Computed values

Calculations on CaMoO$_{6}$Y$_{2}$ [P1] with r²SCAN+U yield an average QTAIM charge of Ca of 1.57 e, an average QTAIM charge of Y of 2.22 e, an average QTAIM charge of Mo of 2.31 e and an average QTAIM charge of O of -1.39 e.
With r²SCAN+rVV10, we obtain for CrNa$_{4}$Sc$_{3}$Te$_{8}$ [R-3m] a mean atomic volume of 27.8 Å³/atom.
Calculations on Cl$_{6}$MgPbRb$_{2}$ [Fm-3m] with r²SCAN+rVV10 yield an energy above the convex hull of 47 meV/atom, a cohesive energy of 3.46 eV atom⁻¹, a mass density of 3.47 g/cc and an energy of formation including the spin-orbit interaction of -1.987 eV atom⁻¹.
Calculations on Cu$_{2}$Li$_{2}$Te$_{4}$Ti [C2/m] with HSE yield a computed VBM–CBM gap of 0.00 eV.
With AM05, we obtain for zircon erbium orthovanadate a bulk modulus B of 140 GPa. Experimentally, it has a bulk modulus of 136 GPa (from Brillouin-scattering elastic constants).
With r²SCAN, we obtain for ZrTaCoSi2 [I-4m2] a magnetic moment per atom of 0.41 μB per atom.
Calculations on scheelite-type CsO$_{4}$Ru with r²SCAN yield a m$_{e}$* (DOS) of 5.0 m₀, an effective DOS N$_{c}$ (T = 300 K) of 2.8e+20 cm^-3, a splitting between the lowest CB and the next like-spin CB of 0.03 eV, a m$_{h}$ of 39 m₀, a valence band DOS mass of 23 m₀ and a hole effective density of states (Nv) at 300 K of 2.8e+21 cm^-3.
Calculations on PtRu$_{7}$ [Fmm2] (+2% uniaxial strain along [010]) with PET-MAD-S 1.6 (machine-learned potential) yield a strain energy per atom of 7.767 meV/atom and a tension-positive uniaxial stress of 8.916 GPa.
Calculations on LaRh2As2 [I4/mmm] with r²SCAN yield a bare intraband plasma frequency ħω_p of 4.29 eV, a lowest unscreened intraband plasma energy over electric-field directions of 3.97 eV, a lowest-energy plasmon of 14.68 eV, a solar absorptance α$_{s}$ (opaque) of 42 %, a visible transmittance T$_{vis}$ at a film thickness of 10 nm of 29 % and a width of the hyperbolic frequency range of 0.00 eV.
Calculations on La6Fe13Sn [I4/mcm] with r²SCAN yield an E$_{form}$ of -0.08 eV atom⁻¹.
With r²SCAN, we obtain for a neutral Sc vacancy in Sc7Ga2Te2 [Imm2] (site 4d at 0 0.13 0.4, Sc-rich) a defect formation enthalpy ΔH$_{f}$ of 1.58 eV.
With HSE06+SOC, we obtain for positive charge carriers (holes) in As$_{3}$AuSn$_{2}$ [Cc] a thermopower at 300 K for a doping level of 1e+18 cm⁻³ of -10 μV/K, a thermopower at 300 K for a doping level of 1e+19 cm⁻³ of 1 μV/K, a thermopower at 300 K for a doping level of 1e+20 cm⁻³ of 52 μV/K and a thermopower at 300 K for a doping level of 1e+21 cm⁻³ of 21 μV/K.
With r²SCAN+U+rVV10, we obtain for Ba$_{8}$CaCdMo$_{2}$O$_{24}$Ru$_{2}$Sc$_{2}$ [Pmm2] a shear modulus of 83 GPa and an E-modulus of 210 GPa.
With r²SCAN+D3(BJ)-ATM, we obtain for Al$_{3}$Ga$_{2}$PtSc$_{3}$ [P-62m] a computed VBM–CBM gap of 0.00 eV.
With HSE06@PBE, we obtain for Al$_{2}$GaP$_{3}$ [P3m1] a computed VBM–CBM gap of 2.25 eV.
With r²SCAN, we obtain for FeInY$_{2}$ [P4/mmm] a DOS at the Fermi level of 0.69 per eV per atom.